## hexagonal ordered Ta2Ge0.5Si0.5C (P-6m2)
DFT-r2SCAN results
bulk modulus: 230 GPa

## amorphous silicon-nitrogen-oxygen (40 at.% Si, 40 at.% N and 20 at.% O), substitutional gold on the silicon site
DFT-HSE06 results
remark: this method failed its lab check in oxides; a learned potential made the glass
standard deviation over sites of the transition level above valence band (-1/-2): 0.51 eV

## hexagonal ordered W0.5Mo0.5Se2 (P-6m2)
r²SCAN+rVV10 and r²SCAN results
electron Frohlich coupling: 0.020
electron polaron binding: 0.71 meV
electron polaron mass: 0.56 m_e
hole Frohlich coupling: 0.026
hole polaron binding: 0.90 meV
hole polaron mass: 0.90 m_e

## hexagonal Pt2 Si2 Sn1 (P63/mmc)
DFT-r2SCAN results
states at Fermi level with spin-orbit coupling: 0.26 per eV per atom

## monoclinic Ca2 Ge3 O8 (C2/m), calcium interstitial, in the growth environment that most promotes this defect
r²SCAN with HSE06 band edges results
remark: further charges may be stable
formation energy with Fermi level in mid gap: 2.70 eV

## kagome-staircase Ni3V2O8
r²SCAN+U+rVV10 results
density: 4.90 g/cm³
energy above competing phases: -27 meV/atom
expt.: density = 4.86 g/cm³ (powder, X-ray density, X-ray and neutron diffraction)

## Zn3In2F8 (C2/m)
a hybrid's calculation of manganese's light (HSE06 ΔSCF on r²SCAN+U's structure, scaled to measurement) results
energy of Mn²⁺'s emission: 2.051 eV

## orthorhombic Al8 Mn1 Rh2 (Immm)
DFT-r2SCAN results
elastic constant (C11): 235 GPa
elastic constant (C12): 81.8 GPa
elastic constant (C13): 117 GPa
elastic constant (C22): 175 GPa
elastic constant (C23): 106 GPa
elastic constant (C33): 170 GPa